Compound, Space group, System, Method, Result, experimental value
trigonal NbSiC2, "P3m1, No. 156", -, DFT-PBEsol, lowest optical-branch frequency at the BZ center (negative for an imaginary mode) 51.51 cm⁻¹, -
monoclinic LaYCoAlO6, "P21, No. 4", -, r2SCAN+U, average volume per atom 10.6 A^3/atom, -
rhombohedral PbCdTi2O6, "R-3, No. 148", -, DFT-r2SCAN, formation energy -2.53 eV atom⁻¹, -
tetragonal ordered ZnS0.5Te0.5, "P-4m2, No. 115", +2.4% equibiaxial strain in (001), DFT-PBEsol, directional harmonic mean hole mass ⟨1/mh*⟩⁻¹ 0.231 m₀; VRH shear modulus G 27.18 GPa; Hill-averaged Young's modulus 70.34 GPa; stiffness matrix element C11 100.5 GPa; stiffness matrix element C12 27.38 GPa, -
GaSbH2Cl2, Imm2, -, r2SCAN+D4, net magnetic moment μ 0.00 μ_B/atom, -
K2Te, Fm-3m, -, DFT-PBEsol, average volume per atom 43.8 A^3/atom, volume 45.15 Å³/atom (diffraction)
iridium (Ir), -, -, DFT-PBEsol, max. Γ phonon freq. (computed cell) 192.5 cm⁻¹; Poisson's ratio (Voigt–Reuss–Hill average) 0.243; aggregate compressional wave velocity VP 5.618 km/s; polycrystalline transverse sound velocity 3.275 km/s; elastic-constant Debye temperature TD 447.9 K, "Poisson's ratio 0.26 (fcc, 298 K, annealed), longitudinal speed of sound 5380 m/s (fcc, 293 K), transverse speed of sound 3050 m/s (fcc), Debye temperature 420 K (low-temperature value)"
CoCl3, R-3, -, r2SCAN+U, average volume per atom 21.4 A^3/atom, -
pyrite FeS2, Pa-3, -, DFT-HSE06, theoretical E_gap 2.18 eV, -
TlCuMnS2, I-4m2, -, DFT-HSE06, theoretical minimum direct band gap 2.14 eV; theoretical SOC-corrected band gap 1.94 eV, -
cubic Li2PdAl, "F-43m, No. 216", -, DFT-PBEsol, unit cell dimension a 6.034 angstrom; density 4.453 g/cm3; mean distance to the closest neighbouring atom 2.613 angstrom, a = 6.033 Å (diffraction)
RbLiGd2O4, Cmcm, -, DFT-PBE, formation energy -2.75 eV atom⁻¹, -
orthorhombic LuNiSi2, "Cmcm, No. 63", -, DFT-r2SCAN, mismatch between the occupied Ni d states and those of Pd 0.52 eV, -
trigonal ordered Cd0.5Mg0.5S, "P3m1, No. 156", -, WC, average volume per atom 23.6 A^3/atom, -
hexagonal LuPdIn, "P-62m, No. 189", -, DFT-r2SCAN, width of the hyperbolic energy window 0.00 eV; CIELAB chroma C*ab 2; CIE L* 77; colour coordinate a* 0.00; b* 2; lowest of the three principal plasma energies 3.31 eV, -
BiSbO3, P21/c, -, DFT-r2SCAN, theoretical E_gap 2.78 eV, -
hexagonal lanthanum lutetium oxide (LaLuO3), "P-6m2, No. 187", -, DFT-PBEsol, static dielectric constant κ 13.9, "LaLuO3 (perovskite, Pnma): static permittivity 22 (single crystal)"
CsCl-type MgPd, "Pm-3m, No. 221", -, DFT-PBE, average volume per atom 16.2 A^3/atom, volume 15.78 Å³/atom (diffraction)
cubic potassium hexafluorotantalate (KTaF6), "Fm-3m, No. 225", -, DFT-r2SCAN, r2SCAN high-frequency relative permittivity 1.68, -
tetragonal silica (SiO2), "I41/amd, No. 141", -, BKS (force field), energy relative to the rutile phase -39.58 meV atom⁻¹, -
SnGeS3, Cc, -, r2SCAN+rVV10, formation energy -0.42 eV atom⁻¹, -
cubic GdHg, "Pm-3m, No. 221", -, DFT-r2SCAN, density 11.44 g/cm3; cohesive energy Ec 2.79 eV atom⁻¹; DOS at the Fermi level 0.67 per eV per atom, -
hexagonal ThAuCd, "P-62m, No. 189", -, DFT-r2SCAN, net magnetic moment μ 0.00 μ_B/atom, -
tetragonal SrTiN2, "I-42d, No. 122", -, DFT-HSE06, theoretical E_gap 3.63 eV, "SrTiN2 (P4/nmm): band gap 1.63 eV (polycrystal, optical absorption edge)"
hexagonal Nb4C3S, "P-6m2, No. 187", -, DFT-r2SCAN, formation energy -0.74 eV atom⁻¹, -
monoclinic CdV2O5Cl2, "C2/m, No. 12", -, r2SCAN+rVV10, average volume per atom 16.8 A^3/atom, -
cubic CaMoF6, "Fm-3m, No. 225", -, DFT-HSE06, largest atomic magnetic moment 1.09 μ_B; magnetisation μ0M 0.00 T; energy of the lowest non-ferromagnetic order relative to the ferromagnetic state -1 meV per magnetic atom, -
HfNb3N4, Imm2, "(100) surface, 7.5 Å film", DFT-PBE, E_vac − EF 3.95 eV, -
cubic Rb2LiLuF6, "Fm-3m, No. 225", -, DFT-HSE06, formation energy -3.44 eV atom⁻¹, -
orthorhombic Be3(BO3)F3, "Cmc21, No. 36", -, DFT-r2SCAN, r2SCAN high-frequency relative permittivity 1.84, -
monoclinic Sc4OsCl4, "C2/c, No. 15", -, r2SCAN+rVV10, average volume per atom 21.6 A^3/atom, -
Co3Ni2Rh, P-62m, -, r2SCAN+rVV10, density 9.86 g/cm3; cohesive energy Ec 5.12 eV atom⁻¹; DOS at the Fermi level 0.44 per eV per atom, -